DFT results

ZrSnS2Se2 (No. 6)
functional: PBE+D3(BJ)
lattice constant a: 5.955 Å
lattice constant b: 3.685 Å
lattice constant c: 6.578 Å

tantalum diselenide (No. 194), 2D sheet, 2 ML
functional: PBE+D3(BJ)
cleavage energy: 0.62 J/m²

CoRh2Te4 (No. 227)
functional: PBE
density: 8.00 g/cm³
energy above competing phases: 73 meV/atom
cohesive energy: 4.02 eV/atom
states at Fermi level: 0.61 per eV per atom

NaMg2Pd2Pt (No. 123)
functional: r2SCAN
formation energy: -0.57 eV per atom

Na3C (P-3), wavelength: 633, thickness: 10
functional: r²SCAN+rVV10, for the best-conducting or the mean polarisation
energy of the lowest plasmon for the best-conducting or the mean polarisation: 6.16 eV

zinc dibromide (No. 166)
functional: r²SCAN+rVV10
volume: 25.0 Å³ per atom
experimental value: ZnBr2 (I41/acd): volume 29.42 Å³/atom (diffraction)

SrGeTeO6 (P312)
functional: HSE06
calculated least direct gap: 5.32 eV

antifluorite beryllium carbide
functional: PET-MAD-S 1.6 (machine-learned potential)
volume: 6.7 Å³ per atom
experimental value: volume 6.77 Å³/atom (diffraction)